First-principles data

Ca2TiSnSi2O10 (P-1, #2) was studied in HSE06, where its calculated minimum direct band gap equals 5.12 eV, its calculated band gap including spin-orbit coupling equals 5.11 eV, its mass density equals 4.04 g/cm^3 and its decomposition energy (negative if stable) equals 3 meV per atom. Tl5AcSe4 (C2/m, #12) was studied in HSE06, where its calculated minimum direct band gap equals 1.67 eV, its calculated band gap including spin-orbit coupling equals 0.81 eV and its calculated lowest direct bandgap including spin-orbit interaction equals 1.41 eV. Na6ZrO5 (I4mm, #107) was studied in HSE06, where its calculated minimum direct band gap equals 4.12 eV and its calculated band gap including spin-orbit coupling equals 4.12 eV. SrSbF5 (Pbcm, #57) was studied in HSE06, where its calculated minimum direct band gap equals 6.31 eV. CuScCl4 (C2/c, #15) was studied in HSE06, where its calculated minimum direct band gap equals 3.36 eV and its calculated band gap including spin-orbit coupling equals 3.20 eV. Within r2SCAN0, NaYTe4O10 (P4_2/nbc, #133) is found to have a calculated minimum direct band gap of 5.70 eV. BiSnGeO5 (P1) was studied in r2SCAN+rVV10, where its calculated minimum direct band gap equals 1.21 eV. RbNaNiAs2 (Cmcm, #63) was studied in r²SCAN, where its calculated minimum direct band gap equals 0.48 eV. Within HSE06, MgZrN2 (Pnma, #62) is found to have a calculated minimum direct band gap of 2.49 eV and a calculated band gap including spin-orbit coupling of 2.42 eV. Within HSE06, Cs2NaCaCl5 (Cmc2_1, #36) is found to have a calculated minimum direct band gap of 6.25 eV and a calculated band gap including spin-orbit coupling of 6.20 eV. CsSbSe2 (P2_1/c, #14) was studied in r2SCAN0, where its calculated minimum direct band gap equals 3.02 eV. When MgZn2O3 (alloy, P63mc) is measured, the band gap is 3.99 eV (film, optical transmission). Within HSE06, MgZn2O3 (Imm2) is found to have a calculated minimum direct band gap of 3.21 eV and a calculated band gap including spin-orbit coupling of 3.20 eV. Within HSE06, NaLiRuCl6 (P-31c) is found to have a calculated minimum direct band gap of 1.74 eV. Within GW (G₀W₀@r2SCAN), tetragonal BaSnF4 is found to have a calculated minimum direct band gap of 5.94 eV, a quasiparticle weight at the valence band maximum of 0.81, a renormalisation factor Z at the conduction-band minimum of 0.83, a calculated band gap including spin-orbit coupling of 5.82 eV and a calculated lowest direct bandgap including spin-orbit interaction of 5.92 eV. SrZnOS (Cmcm) was studied in HSE06, where its calculated minimum direct band gap equals 3.56 eV, its calculated band gap including spin-orbit coupling equals 3.56 eV, its mass density equals 4.72 g/cm^3 and its decomposition energy (negative if stable) equals 54 meV per atom. Within r²SCAN, Rb2CrO4 (Pnma) is found to have a calculated minimum direct band gap of 3.42 eV. C3H9Br3P2 (P2_1/c, #14) was studied in HSE06, where its calculated minimum direct band gap equals 3.49 eV and its calculated band gap including spin-orbit coupling equals 3.43 eV. Measurements on PbTe (phase not stated) find a band gap of 0.3 eV (300 K, direct, at L point). Measurements on PbTe (rocksalt, Fm-3m) find a smallest direct gap of 0.32 eV (300 K, direct). PbTe (P63/mmc) was studied in r2SCAN+rVV10, where its calculated minimum direct band gap equals 0.41 eV and its calculated band gap including spin-orbit coupling equals 0.00 eV. Sr2Cu2CoO2Se2 (I4/mmm, #139) was studied in HSE06, where its calculated minimum direct band gap equals 2.23 eV. Within HSE06, Sr5Sb2O2 (Ima2, #46) is found to have a calculated minimum direct band gap of 2.04 eV. Li2HgSnTe4 (I-42m, #121) was studied in HSE06+D3, where its calculated minimum direct band gap equals 1.36 eV, its calculated band gap including spin-orbit coupling equals 1.05 eV, its mass density equals 5.76 g/cm^3 and its decomposition energy (negative if stable) equals 27 meV per atom. Within HSE06, CuSbAsO6 (C2/c, #15) is found to have a calculated minimum direct band gap of 3.69 eV and a calculated band gap including spin-orbit coupling of 3.59 eV. Within HSE06, B2O3 (Pbca, #61) is found to have a calculated minimum direct band gap of 10.52 eV. Within r2SCAN+U, Li6FeV(CO3)2(PO4)2 (Pm, #6) is found to have a calculated minimum direct band gap of 2.28 eV.